First-principles data

At the r2SCAN+D3(BJ)-ATM level, the (101) Ti<sub>4</sub>Mo surface (I4/m) (8.7 Å thick film) shows a surface energy σ of 2.53 J/m2.
According to r²SCAN, KNaBeGeCl6 (R3) (+2% biaxial strain in the (0001) plane) (remark: doubtful) has a m<sub>e</sub>* of 1.55 m₀.
According to r2SCAN+rVV10, Mn3SbTe3 (P63/m) has a Mn 3d electron count per atom (filled states) of 5.5, an occupied Mn 3d band centre relative to E<sub>F</sub> of -3.65 eV, a Sb 5s electron count per atom (filled states) of 1.8, an occupied Sb 5s band centre relative to E<sub>F</sub> of -9.66 eV, a Sb 5p electron count per atom (filled states) of 3.6 and an occupied Sb 5p band centre relative to E<sub>F</sub> of -3.44 eV.
According to r2SCAN+D3, Mn<sub>3</sub>Sn (P6<sub>3</sub>/mmc) (remark: in the listed cell's axes, as a mean over any domains of the calculated Cmcm structure) has an elastic constant C<sub>11</sub> of 128 GPa, an elastic constant C<sub>12</sub> of 40.6 GPa, an elastic constant C<sub>13</sub> of 42.1 GPa, an elastic constant C<sub>33</sub> of 154 GPa, an elastic constant C<sub>44</sub> of 39.0 GPa and an elastic constant C<sub>66</sub> of 43.6 GPa. When it is measured, the C13 is 18.1 GPa (hexagonal kagome, antiferromagnetic, single crystal, 300 K, resonant ultrasound spectroscopy), the C33 is 165.3 GPa (hexagonal kagome, antiferromagnetic, single crystal, 300 K, resonant ultrasound spectroscopy), the C44 is 52 GPa (hexagonal kagome, antiferromagnetic, single crystal, 300 K, resonant ultrasound spectroscopy) and the C66 is 50.8 GPa (hexagonal kagome, antiferromagnetic, single crystal, 300 K, resonant ultrasound spectroscopy).